Computed values

Ni5InAl4 (space group P4/mmm); DFT (r2SCAN); modulus of rigidity: 71.2 GPa; Young's modulus (Y): 187 GPa; ν: 0.31; calculated density: 6.91 g/cm³; bulk modulus: 166 GPa; A^U: 1.6
NaFeS2 (space group C2/m); SCAN (remark: not the ground state; doubtful); near-Fermi-level density of states (DOS, window half-width ≈ 0.4 eV): 0.612 states/eV per atom
Zr(0001)/Al(111) interface; r²SCAN+rVV10; work of separation W_sep: 3.22 J/m²; shortest film–substrate distance: 2.71 Å; work function of the film minus that of the substrate: 0.264 eV
AlAs1−xPx (x = 0.9375)/Al0.6875Ga0.3125As0.125P0.875 heterostructure (substrate: GaP(110)); HSE06+SOC; conduction band lineup (second layer measured from the first layer): 0.176 eV; valence band lineup (first layer measured from the second layer): -0.236 eV; theoretical energy gap of the first layer: 2.119 eV; theoretical energy gap of the second layer: 2.059 eV
Ni5InSe (space group P4/mmm); DFT (r2SCAN); per-atom electron population of the occupied Ni(3d) states: 8.9; nickel 3d band centre (filled states only, Fermi level at zero): -1.96 eV; per-atom electron population of the occupied In(5s) states: 1.2; indium 5s band centre (filled states only, Fermi level at zero): -7.14 eV; per-atom electron population of the occupied In(5p) states: 2.6; indium 5p band centre (filled states only, Fermi level at zero): -4.09 eV
C9H12N6O5 (space group P-1); r²SCAN+SOC; r²SCAN bandgap including SOC: 2.04 eV
Ti3O3N2 (space group Cm), Mn-on-Ti substitution (Mn_Ti), Wyckoff position 2a (0.73, 0, 0.89); r²SCAN with HSE06 band edges (remark: further charges may be stable); number of unpaired electrons (q = +3): 0.00; number of unpaired electrons (q = +1): 2; number of unpaired electrons (q = 0): 3; number of unpaired electrons (q = -1): 4
YZrRu2 (space group Fm-3m); DFT (r2SCAN); Y 4d contribution to N(EF) in states per eV per Y atom: 0.23; Zr 4d contribution to N(EF) in states per eV per Zr atom: 0.34; Ru 4d contribution to N(EF) in states per eV per Ru atom: 0.32
CuGa2AsSe2 (space group I-4m2); Boltzmann equation in r²SCAN+rVV10; anisotropy factor κ_lat(max)/κ_lat(min) at T = 300 K from the BTE with the r2SCAN meta-GGA: 1.45; smallest principal value of the lattice thermal conductivity tensor at 300 K from the Boltzmann transport equation with r²SCAN: 8.12 W/(m·K); mode-averaged phonon linewidth normalized by frequency at 300 K in r2SCAN with van der Waals corrections: 1.5 %; directionally averaged lattice thermal conductivity κL at 300 K from the r2SCAN phonon BTE: 10.55 W/(m·K)
Mn2SnF6 (space group C2/m); r²SCAN+U; volume per atom: 15.8 A^3/atom
AlSb (space group F-43m); SCAN; modulus of elasticity in shear (isotropic): 32.7 GPa; aggregate Young's modulus: 82.1 GPa; isotropic transverse contraction ratio: 0.256; elastic stiffness coefficient c11: 86.3 GPa; elastic stiffness coefficient c12: 41.0 GPa; elastic stiffness coefficient c13: 41.0 GPa [lab value: shear modulus 33 GPa (polycrystal, 298 K), Young's modulus 79.4 GPa (zincblende, isotropic polycrystal average), Poisson's ratio 0.33 (zincblende), C11 89.4 GPa (ZnS type, single crystal, adiabatic), C12 44.2 GPa (ZnS type, single crystal, adiabatic)]
Sc5Si3 (space group P63/mcm); rVV10; formation energy from the elements: -0.70 eV per atom [lab value: formation enthalpy -0.9316 eV/atom (solute-solvent drop calorimetry at 1473 K)]
Ca5Ag2In (space group I4/mcm); DFT (r2SCAN); distance between nearest silver atoms: 2.81 Å; nearest-neighbour bond length d(Ca–Ag): 3.18 Å; nearest-neighbour bond length d(Ca–In): 3.40 Å
Pd4SbP (space group Cmc21); DFT (r2SCAN); reflectivity at 450 nm: 49 %; reflectivity at 550 nm: 55 %; reflectivity at 633 nm: 59 %; reflectivity at 650 nm: 58 %
CuSc6N4 (space group I4/mmm); DFT (r2SCAN); bulk modulus: 152 GPa
CaLa2RhO6 (space group R-3); OFR2; magnetic moment per atom: 0.10 μB per atom